First-principles data

- ErZnAsO [P4/nmm], at 300 K: r²SCAN median speed (heat carriers along the best direction) 1.8 km/s, median lifetime (heat carriers along the best direction) 7.2 ps
- RbGaBP2O8(OH) [P21/c]: r²SCAN volume 12.2 Å³/atom; vs observed: volume 12.10 Å³/atom (295 K, diffraction)
- Fe2Rh [Cmmm]: r2SCAN+DMFT at 600 K with a fixed double counting magnetic ions' share of the states at the poorer edge of the gap by DMFT, taken as 0 if there is no gap or a wide band sets it 0.00 %, mean lasting moment of the Fe atoms by DMFT 2.41 μB
- CsSnFBr$_2$ [P2$_1$/m, monoclinic], at 6 GPa: HSE lattice constant a 8.031 Å, lattice constant b 4.136 Å, lattice constant c 8.163 Å, density 5.510 g/cm³, mean distance to the nearest neighbour 2.552 Å, shortest distance from Br to its first shell of neighbours 2.891 Å
- C20H17N3 [P21]: r2SCAN+rVV10 mean Bader charge (C) 0.16 e, mean Bader charge (H) 0.04 e, mean Bader charge (N) -1.29 e
- C$_{16}$H$_{10}$O$_2$S [P$\bar{1}$, triclinic]: r2SCAN+rVV10 bulk over shear modulus 2.45, longitudinal sound speed 3.77 km/s, transverse sound speed 1.94 km/s, mean sound speed 2.17 km/s, Debye temperature 297 K, minimum lattice thermal conductivity 0.90 W/(m K)
- Mn$_2$Ti$_3$Sn(PO$_4$)$_6$ [R3, rhombohedral]: r2SCAN+U electron density of states mass 11 m_e, effective density of conduction states at 300 K 9.5e+20 per cm³, distance to the next conduction band of its spin 0.19 eV, distance to the conduction bottom of the other spin 0.21 eV, hole density of states mass 17 m_e, effective density of valence states at 300 K 1.8e+21 per cm³
- copper scandium selenide CuSc$_6$Se$_5$ [C2/m, monoclinic]: r²SCAN permittivity at 633 nm (ε1) -0.25, permittivity at 633 nm (ε2) 7.7
- barium samarium platinum oxide BaSm$_2$PtO$_5$ [P4/mbm, tetragonal], at 600 K: r²SCAN lattice thermal conductivity (a) 1.7 W/(m K), lattice thermal conductivity (b) 1.7 W/(m K), lattice thermal conductivity (c) 2.2 W/(m K)
- elemental lithium [I4/mmm, tetragonal]: HSE volume 20.7 Å³/atom; vs observed: Li (Im-3m): volume 21.61 Å³/atom (293 K, diffraction)
- AuBi intermetallic [P2$_1$/m, monoclinic]: rMS-RPBEl density of states within about 0.2 eV of the Fermi level 0.395 states/eV per atom, mean Fermi velocity 10.24 10⁵ m/s
- Zr6RuN [P-1]: r²SCAN resistivity times mean free path along worst axis 27.8 ×10⁻¹⁶ Ω m²
- Ca$_6$N$_3$IF$_2$ [P$\bar{3}$m1, trigonal]: r²SCAN energy above hull 28 meV/atom, cohesive energy 4.43 eV/atom, density 3.50 g/cm³, formation energy with spin-orbit coupling -1.939 eV/atom
- P-3m1 PdTe2(0001) on P42/mmc PtS(101): r2SCAN+rVV10 with HSE06 band edges (remark: this method failed a lab check: a barrier's change between two metals on one substrate) electron barrier 0.827 eV, hole barrier 0.739 eV
- TlBSe$_3$ [Cc, monoclinic]: an optimally tuned hybrid with spin-orbit coupling calculated band gap 1.73 eV
- Sr$_5$Al$_2$Bi$_6$ intermetallic [Pbam, orthorhombic]: r2SCAN+rVV10 electrons per atom (filled shells, Al 3p) 2.0, electrons per atom (filled shells, Bi 6s) 1.7, band centre from the valence band top (filled shells, Bi 6s) -10.69 eV, electrons per atom (filled shells, Bi 6p) 4.3, band centre from the valence band top (filled shells, Bi 6p) -2.01 eV
- Zn$_2$Ge$_3$O$_8$ [Cmc2$_1$, orthorhombic]: r²SCAN energy of formation -1.73 eV/atom
- copper zirconium titanium oxide CuZrTiO$_5$ [P2$_1$2$_1$2$_1$, orthorhombic]: r²SCAN energy above hull 28 meV/atom, cohesive energy 6.37 eV/atom, density 5.30 g/cm³
- Ca$_2$Y$_3$Pt$_2$ intermetallic [C2/m, monoclinic]: r²SCAN elastic constant (C46) 0.2 GPa
- Zn2InAlAs2S2 [P21]: r²SCAN volume 22.5 Å³/atom
- vanadium germanide V$_7$Ge [Pm$\bar{3}$, cubic]: r²SCAN superconducting temperature at other mu star (0.10) 8.8 K, superconducting temperature at other mu star (0.16) 4.4 K
- Ca$_3$C$_3$Se [P$\bar{6}$m2, hexagonal]: r²SCAN shear modulus 32.3 GPa, Young's modulus 82.8 GPa, Poisson ratio 0.28, density 2.94 g/cm³, hydrostatic bulk modulus 63.2 GPa, universal anisotropy index 0.61
- melilite-type Na$_2$ZnV$_2$O$_7$: HSE calculated band gap 4.90 eV
- magnesium molybdenum nitride Mg$_3$MoN$_4$ [Pmn2$_1$, orthorhombic], (010) surface, terminated by Mg$_2$N$_2$ over MgMoN, from the bulk band edges: HSE surface ionization energy 5.58 eV
- Ca$_3$SbAs [Cmce, orthorhombic]: r2SCAN+rVV10 electrons per atom (filled shells, As 4p) 5.0, band centre from the valence band top (filled shells, As 4p) -1.65 eV
- Zn$_3$PrBi$_2$ intermetallic [P$\bar{3}$m1, trigonal], on the lattice of Li3PrBi2: GGA-PBEsol density of states within about 0.2 eV of the Fermi level 1.524 states/eV per atom, spin polarisation near the Fermi level 70.07 %, largest spin moment on one atom 2.031 μB
- niobium tungsten molybdenum carbide NbW$_4$MoC$_6$ [P$\bar{6}$m2, hexagonal]: rMS-RPBEl density of states within about 0.4 eV of the Fermi level 0.271 states/eV per atom
- Zr$_2$Ni$_3$Zn$_9$ intermetallic [C2/c, monoclinic]: r²SCAN calculated band gap 0.00 eV
- ilmenite nickel titanium trioxide: PBE+D3 (remark: D3 may have made this false) highest phonon at Γ with LO-TO splitting 690 cm⁻¹
- Cu$_2$Ag$_3$Zn$_4$ intermetallic [C2/m, monoclinic]: r²SCAN volume 14.4 Å³/atom
- Y2CdGe2 [P4/mbm]: r²SCAN highest phonon frequency 244 cm-1, mean phonon frequency 136 cm-1, Debye temperature of the mean phonon frequency 261 K, widest phonon gap 21 cm-1, zero point energy 25.3 meV/atom, isochoric specific heat at 298 K 0.275 J/(g K)
- CrNb2Te2Se4 [P1]: r2SCAN+rVV10 net moment 0.00 μB/atom